Computed values

Calculations on FeGa2Ir2MnTi2 [P-4m2, tetragonal] with DFT (r2SCAN) yield a hull distance of 41 meV per atom, a cohesive energy Ec of 5.26 eV/atom, a DOS(EF) of 0.42 per eV per atom, an unenhanced Sommerfeld coefficient γ of 7.92 mJ/(mol K²), a density ρ of 10.8 g/cm^3 and a formation energy with SOC of -0.604 eV/atom.
With r²SCAN+rVV10, we obtain for As5La6S [C2/m, monoclinic] a hull distance of 0.0 meV per atom, a cohesive energy Ec of 5.61 eV/atom, a DOS(EF) of 0.21 per eV per atom, an unenhanced Sommerfeld coefficient γ of 5.9 mJ/(mol K²) and a density ρ of 5.97 g/cm^3.
Calculations on B2Nb2Ru5Zn [P4/mbm, tetragonal] with DFT (r2SCAN) yield a hull distance of 0.0 meV per atom, a cohesive energy Ec of 6.28 eV/atom, a DOS(EF) of 0.49 per eV per atom, an unenhanced Sommerfeld coefficient γ of 11.6 mJ/(mol K²) and a density ρ of 10.14 g/cm^3.
With DFT (r2SCAN), we obtain for Sc2PtZn [P4/mmm] a hull distance of 8 meV per atom, a cohesive energy Ec of 4.69 eV/atom, a DOS(EF) of 0.54 per eV per atom, an unenhanced Sommerfeld coefficient γ of 5.04 mJ/(mol K²), a density ρ of 8.06 g/cm^3 and a formation energy with SOC of -0.873 eV/atom.
Calculations on SrCa2Ni9 [R-3m] with DFT (r2SCAN) yield a hull distance of 26 meV per atom, a cohesive energy Ec of 4.05 eV/atom, a DOS(EF) of 0.69 per eV per atom, an unenhanced Sommerfeld coefficient γ of 19.6 mJ/(mol K²) and a density ρ of 6.62 g/cm^3.
With r²SCAN+rVV10, we obtain for BaPRhSr [Amm2, orthorhombic] a hull distance of 35 meV per atom, a cohesive energy Ec of 4.25 eV/atom, a DOS(EF) of 0.13 per eV per atom, an unenhanced Sommerfeld coefficient γ of 1.24 mJ/(mol K²) and a density ρ of 5.62 g/cm^3.
Calculations on Ga4NiTm [Cmcm, orthorhombic] with DFT (r2SCAN) yield a hull distance of 0.0 meV per atom, a DOS(EF) of 0.28 per eV per atom, an unenhanced Sommerfeld coefficient γ of 3.96 mJ/(mol K²) and a density ρ of 8.54 g/cm^3.
With DFT (r2SCAN), we obtain for Ti2Rh2In [P4/mbm] a hull distance of 24 meV per atom, a cohesive energy Ec of 5.22 eV/atom, a DOS(EF) of 0.77 per eV per atom, an unenhanced Sommerfeld coefficient γ of 9.10 mJ/(mol K²) and a density ρ of 8.50 g/cm^3.
With DFT (r2SCAN), we obtain for AgIn2La3 [P4/mmm, tetragonal] a hull distance of 19 meV per atom, a cohesive energy Ec of 3.76 eV/atom, a DOS(EF) of 0.69 per eV per atom, an unenhanced Sommerfeld coefficient γ of 9.72 mJ/(mol K²) and a density ρ of 6.99 g/cm^3.
Calculations on Ga6La [P4/nbm, tetragonal] with DFT (r2SCAN) yield a hull distance of 15 meV per atom, a cohesive energy Ec of 3.40 eV/atom, a DOS(EF) of 0.17 per eV per atom, an unenhanced Sommerfeld coefficient γ of 2.80 mJ/(mol K²) and a density ρ of 6.50 g/cm^3.
With DFT (r2SCAN), we obtain for V15Al [Pm-3m] a hull distance of 17 meV per atom, a cohesive energy Ec of 4.66 eV/atom, a DOS(EF) of 1.01 per eV per atom, an unenhanced Sommerfeld coefficient γ of 38.1 mJ/(mol K²) and a density ρ of 6.07 g/cm^3.
Calculations on GeRh2SiSr [I4mm, tetragonal] with DFT (r2SCAN) yield a hull distance of 0.0 meV per atom, a cohesive energy Ec of 5.17 eV/atom, a DOS(EF) of 0.26 per eV per atom, an unenhanced Sommerfeld coefficient γ of 3.10 mJ/(mol K²) and a density ρ of 7.07 g/cm^3.
With DFT (r2SCAN), we obtain for YbNi4P2 [P42/mnm] a hull distance of 0.0 meV per atom, a cohesive energy Ec of 4.73 eV/atom, a DOS(EF) of 0.82 per eV per atom, an unenhanced Sommerfeld coefficient γ of 13.58 mJ/(mol K²), a density ρ of 8.89 g/cm^3 and a formation energy with SOC of -0.828 eV/atom. As measured, it has a Sommerfeld coefficient of 2002 mJ/(mol K²) (roughly, well below the Curie temperature, from the heat capacity, on a polycrystal).
With DFT (r2SCAN), we obtain for Ag3Al4 [R3m, rhombohedral] a hull distance of 22 meV per atom, a cohesive energy Ec of 3.30 eV/atom, a DOS(EF) of 0.24 per eV per atom, an unenhanced Sommerfeld coefficient γ of 3.92 mJ/(mol K²) and a density ρ of 6.23 g/cm^3.
With r²SCAN+rVV10, we obtain for PuSe4SnTl2 [P2/m, monoclinic] a hull distance of 28 meV per atom, a cohesive energy Ec of 3.74 eV/atom, a DOS(EF) of 0.40 per eV per atom, an unenhanced Sommerfeld coefficient γ of 7.52 mJ/(mol K²), a density ρ of 7.78 g/cm^3 and a formation energy with SOC of -0.874 eV/atom.
Calculations on IrK2O6Pa [Fm-3m, cubic] with DFT (r2SCAN) yield a hull distance of 14 meV per atom, a cohesive energy Ec of 5.51 eV/atom, a DOS(EF) of 0.33 per eV per atom, an unenhanced Sommerfeld coefficient γ of 7.8 mJ/(mol K²), a density ρ of 7.08 g/cm^3 and a formation energy with SOC of -2.316 eV/atom.